* hexagonal Cs3Sb2I9 (space group #194): HSE06 calculated least direct gap 2.35 eV, calculated band gap with spin-orbit coupling 1.96 eV, calculated least direct gap with spin-orbit coupling 2.21 eV; vs measured: Cs3Sb2I9 (phase not stated): band gap 2.0 eV
* tetragonal PbK (space group #142): HSE06 calculated least direct gap 0.99 eV
* tetragonal ThOSe (space group #129): HSE06 calculated least direct gap 1.61 eV; vs measured: band gap 1.65 eV (single crystal, single-crystal optical absorption)
* monoclinic ScCeLi2Se4 (space group #10): r2SCAN calculated least direct gap 0.34 eV
* AgHg2GaSe4 (space group Cm): HSE06 calculated least direct gap 0.43 eV
* turquoise (CuAl6(PO4)4(OH)8·4H2O): HSE06 calculated least direct gap 4.20 eV
* monoclinic Sr2K3SbO6 (space group #12): r2SCAN calculated least direct gap 3.00 eV, calculated band gap with spin-orbit coupling 2.99 eV
* LiBe4N3 (space group Cmcm): HSE06 calculated least direct gap 5.11 eV
* orthorhombic GaSr3N3 (space group #62): r2SCAN calculated least direct gap 1.49 eV
* monoclinic K3RbCs2H6 (space group #12): HSE06 calculated least direct gap 3.71 eV, calculated band gap with spin-orbit coupling 3.65 eV
* monoclinic IrHoSr2O6 (space group #12): HSE06 (remark: 4f levels left out) calculated least direct gap 1.04 eV
* triclinic Cu3O3F (space group #2): HSE06 calculated least direct gap 1.47 eV